{"formula": "yttrium orthoaluminate", "sg": "Pnma", "xc": "vdW-DF-cx", "isotropic shear modulus [GPa]": 124, "E (polycrystalline average) [GPa]": 308, "isotropic Poisson's ratio": 0.247, "C11 [GPa]": 328, "C12 [GPa]": 135}
{"formula": "ytterbium silver germanide YbAgGe", "sg": "P-62m", "xc": "AM05", "isotropic shear modulus [GPa]": 38.3, "E (polycrystalline average) [GPa]": 98.7, "isotropic Poisson's ratio": 0.288, "C11 [GPa]": 118, "C12 [GPa]": 48.1, "C13 [GPa]": 64.3, "experimental value": "C11 = 61.8 GPa (hexagonal, single crystal, 4.2 K, zero field, ultrasonic phase comparison)"}
{"formula": "potassium magnesium carbonate", "sg": "R-3m", "xc": "r²SCAN", "isotropic shear modulus [GPa]": 27.8, "E (polycrystalline average) [GPa]": 73.0, "isotropic Poisson's ratio": 0.313, "C11 [GPa]": 182, "C12 [GPa]": 56.2, "C13 [GPa]": 31.9}
{"formula": "CsCl-type TmZn", "xc": "rev-vdW-DF2", "isotropic shear modulus [GPa]": 34.8, "E (polycrystalline average) [GPa]": 89.4, "isotropic Poisson's ratio": 0.285, "C11 [GPa]": 98.0, "C12 [GPa]": 55.0, "C13 [GPa]": 55.0, "experimental value": "shear modulus = 38.1 GPa (single crystal, 300 K, Hill average of measured single-crystal elastic constants), Young's modulus = 97 GPa (single crystal, 300 K, Hill average of measured single-crystal elastic constants), Poisson's ratio = 0.27 (single crystal, 300 K, Hill average of measured single-crystal elastic constants), C11 = 103.03 GPa (300 K), C12 = 55.23 GPa (300 K)"}
{"formula": "cubic sodium chlorate", "xc": "RPBE", "isotropic shear modulus [GPa]": 9.66, "E (polycrystalline average) [GPa]": 24.4, "isotropic Poisson's ratio": 0.264, "C11 [GPa]": 30.4, "C12 [GPa]": 10.7, "C13 [GPa]": 10.7, "experimental value": "shear modulus = 13.8 GPa (cubic, 298 K, Hill average of single-crystal constants, ultrasonic pulse), Poisson's ratio = 0.277 (cubic, 298 K, Hill average of single-crystal constants, resonance), C11 = 49.9 GPa (single crystal, 293 K, ultrasonic), C12 = 13.9 GPa (single crystal, 299 K)"}
{"formula": "hcp technetium", "sg": "P63/mmc", "xc": "r²SCAN", "isotropic shear modulus [GPa]": 131, "E (polycrystalline average) [GPa]": 346, "isotropic Poisson's ratio": 0.319, "C11 [GPa]": 507, "C12 [GPa]": 254, "C13 [GPa]": 193, "experimental value": "shear modulus = 124 GPa (hcp, polycrystal, 78 K), Young's modulus = 328 GPa (hcp, polycrystal, 78 K), Poisson's ratio = 0.309 (hcp, polycrystal, 298 K)"}
{"formula": "platinum diarsenide", "sg": "Pa-3", "xc": "r2SCAN+D3", "isotropic shear modulus [GPa]": 102, "E (polycrystalline average) [GPa]": 253, "isotropic Poisson's ratio": 0.236, "C11 [GPa]": 346, "C12 [GPa]": 66.7, "C13 [GPa]": 66.7}
{"formula": "HfB2O5", "sg": "P21/c", "xc": "r²SCAN", "isotropic shear modulus [GPa]": 149, "E (polycrystalline average) [GPa]": 371, "C11 [GPa]": 425, "C12 [GPa]": 148, "C13 [GPa]": 112, "C33 [GPa]": 464}
{"formula": "magnesium aluminate spinel", "xc": "r2SCANh", "isotropic shear modulus [GPa]": 109, "E (polycrystalline average) [GPa]": 279, "isotropic Poisson's ratio": 0.274, "C11 [GPa]": 290, "C12 [GPa]": 164, "C13 [GPa]": 164, "experimental value": "shear modulus = 107 GPa (cubic, polycrystal, 293 K), Young's modulus = 238 GPa (spinel, ceramic, 5% porosity), Poisson's ratio = 0.26 (spinel, polycrystal, 293 K), C11 = 282.9 GPa (spinel, single crystal, MHz ultrasonics), C12 = 154 GPa (spinel, single crystal, 298 K, adiabatic)"}
{"formula": "zincochromite (zinc chromite)", "xc": "GGA-PBE", "isotropic shear modulus [GPa]": 64.9, "E (polycrystalline average) [GPa]": 174, "isotropic Poisson's ratio": 0.337, "C11 [GPa]": 250, "C12 [GPa]": 142, "C13 [GPa]": 142}
{"formula": "CeRhAs", "sg": "Pnma", "xc": "LDA", "isotropic shear modulus [GPa]": 36.7, "E (polycrystalline average) [GPa]": 99.1, "isotropic Poisson's ratio": 0.350, "C11 [GPa]": 88.7, "C12 [GPa]": 77.7, "C13 [GPa]": 107}
{"formula": "wurtzite cadmium sulphide", "xc": "r²SCAN", "isotropic shear modulus [GPa]": 16.9, "E (polycrystalline average) [GPa]": 46.4, "isotropic Poisson's ratio": 0.372, "C11 [GPa]": 84.2, "C12 [GPa]": 51.9, "C13 [GPa]": 44.5, "experimental value": "shear modulus = 15 GPa (hexagonal, polycrystal, 293 K), Young's modulus = 45 GPa, Poisson's ratio = 0.38 (hexagonal, 293 K, polycrystal average from single-crystal data), C11 = 86.5 GPa (greenockite, single crystal, 298 K), C12 = 58.1 GPa (wurtzite, 300 K), C13 = 48 GPa (greenockite, single crystal)"}
{"formula": "akimotoite (magnesium metasilicate)", "sg": "R-3", "xc": "HSE06+D3", "isotropic shear modulus [GPa]": 142, "E (polycrystalline average) [GPa]": 352, "isotropic Poisson's ratio": 0.240, "C11 [GPa]": 487, "C12 [GPa]": 161, "C13 [GPa]": 90.3, "experimental value": "shear modulus = 132 GPa (single crystal, Brillouin spectroscopy at room conditions), Poisson's ratio = 0.24 (akimotoite), C11 = 472 GPa (ilmenite, single crystal), C12 = 153 GPa (single crystal, Brillouin spectroscopy at room conditions), C13 = 70 GPa (ilmenite structure, 298 K); MgSiO3 (phase not stated): Young's modulus = 90 GPa (ceramic)"}